DFT results

At the DFT (LDA) level, Hf2SnS5Se in P3m1 shows a calculated band gap of 0.37 eV. At the DFT-HSE06 level, Ti2V(PO4)3 in R-3c shows a calculated band gap of 0.41 eV. At the DFT-HSE06 level, the barium erbium tantalum oxide Ba2ErTaO6 in I4/m (remark: 4f levels left out) shows a calculated band gap of 5.07 eV. According to DFT-HSE06, the yttrium aluminum sulfide YAlS3 in Ama2 has a calculated band gap of 3.28 eV. According to DFT-HSE06, the thallium uranium bromide TlUBr6 in Cc has a calculated band gap of 2.76 eV. According to HSE06+D3, the sodium platinum selenide Na2PtSe2 in Cmc2_1 has a calculated band gap of 1.85 eV. According to r2SCAN+D3(BJ), a nanosheet of tin mercury selenide SnHgSe2 (two monolayers in the same orientation, selenium above selenium) (remark: doubtful: the gap is so narrow that the bands may be crossed or inverted) has a calculated band gap of 0.04 eV. At the r2SCAN+SOC level, the (010) surface of titanium tungsten boride TiWB2 in Pmc2_1 (9.0 Å slab) shows a calculated band gap of 0.00 eV. At the DFT-r2SCAN level, the molybdenum manganese boride Mo3MnB4 in Pmm2 shows a calculated band gap of 0.00 eV. At the DFT-HSE06 level, the platinum vanadium oxide PtVO4 in Cmmm shows a calculated band gap of 1.30 eV. At the DFT-r2SCAN level, Mn3Rh4Cu intermetallic in Pmmm shows a calculated band gap of 0.00 eV. According to r2SCAN+rVV10, Ba2BiTaO6 in R-3 has a calculated band gap of 2.87 eV. Measurements on Ba2BiTaO6 (R-3) find a band gap of 3.2 eV (film, 40 nm, optical absorption). According to HSE06+D3, Ca2MgSi2O7 in P-42_1m has a calculated band gap of 6.40 eV. Experimentally, it has an optical gap of 7.0 eV (roughly, between 10 K and room temperature, from the excitation spectra of Eu²⁺). According to DFT-HSE06, SrI2-type CaCl2 has a calculated band gap of 7.10 eV. In experiments on CaCl2 (Pnnm), the band gap is 10.5 eV (single crystal, XPS and quantum yield). According to DFT-HSE06, the zirconium palladium bismuth antimonide Zr3Pd4Bi2Sb2 in I-42m has a calculated band gap of 0.86 eV. At the HSE12s level, GaB3N3P(11-20) surface in P3m1 (7.2 Å slab) shows a calculated band gap of 1.45 eV. According to DFT-HSE06, chalcopyrite ZnGeP2 in I-42d (under +3.38% shear between [100] and [001]) has a calculated band gap of 1.72 eV. In experiments on unstrained ZnGeP2 (chalcopyrite, I-42d), the band gap is 2.2 eV (298 K). At the DFT-HSE06 level, Er2SiBr2 in P-3m1 (remark: 4f levels left out) shows a calculated band gap of 0.26 eV. At the rVV10 level, ordered SnS0.5Te1.5 in P-3m1 (fixed Mo2STe3 cell) shows a calculated band gap of 0.00 eV. According to DFT-HSE06, the radium strontium plutonium oxide Ra2SrPuO6 in P2_1/c has a calculated band gap of 2.83 eV. According to DFT-HSE06, the palladium bismuth antimonide Pd5Bi2Sb2 in C2/m has a calculated band gap of 0.00 eV. According to r2SCAN+D3(BJ)-ATM+SOC, BaMg2Si2O7 in C2/c has a calculated band gap of 5.53 eV. According to r2SCAN0, SrPbTeO6 in P312 (under +1.5% shear between [0001] and [11-20]) has a calculated band gap of 4.39 eV. According to DFT-r2SCAN, VMn2Rh intermetallic in P4/mmm has a calculated band gap of 0.00 eV.